MACE-MPA-0 (machine-learned potential) predicts that tetragonal VHf₃O₈ (P4̄m2) has a mean atomic volume of 10.9 Å3/atom.
r2SCAN predicts that Sc6Ge2AsTe3 (C2/m) has a mean atomic volume of 23.2 Å3/atom.
r2SCAN predicts that rhombohedral CoTl₃Na₄O₈ (R3̄m) has a mean atomic volume of 12.4 Å3/atom.
r2SCAN gives orthorhombic NiTbSi₂ (Cmcm) a mean atomic volume of 16.2 Å3/atom. As measured, it has a volume of 16.24 Å³/atom (diffraction).
SevenNet-0 (machine-learned potential) predicts that β-W-type InNb₃ has a mean atomic volume of 19.0 Å3/atom. Experiment gives InNb3 (Pm-3n) a volume of 18.64 Å³/atom (diffraction).
PBEsol+SOC predicts that trigonal Co₆USc₃Ge₂ (P3m1) has a mean atomic volume of 13.7 Å3/atom.
r2SCAN predicts that Mn3Ni9Ga3Al (Pm-3m) has a mean atomic volume of 11.8 Å3/atom.
r2SCAN predicts that tetragonal PtNiFeV (I4̄m2) has a mean atomic volume of 12.8 Å3/atom.
r2SCAN gives orthorhombic ordered Mg₀.₂Cd₀.₄Zn₀.₄O (C222₁) a mean atomic volume of 13.5 Å3/atom.
SCAN predicts that hexagonal TaAs (P6₃/mmc) has a mean atomic volume of 21.1 Å3/atom.
r²SCAN+U predicts that YPtCrO5 (Pna21) has a mean atomic volume of 11.0 Å3/atom.
r2SCAN predicts that monoclinic In₃Ba₂Ge (Cm) has a mean atomic volume of 31.7 Å3/atom.
r2SCAN predicts that tetragonal Sn₃Rh₄MgSr₂ (P4̄m2) has a mean atomic volume of 21.8 Å3/atom.
MACE-MPA-0 (machine-learned potential) predicts that cubic YSi₃ (Pm3̄m) has a mean atomic volume of 18.0 Å3/atom.
HSE06 predicts that monoclinic CuCo₂Zr₂ (C2/c) has a mean atomic volume of 15.4 Å3/atom.
PBEsol predicts that PtNi5 (P-62m) has a mean atomic volume of 11.3 Å3/atom.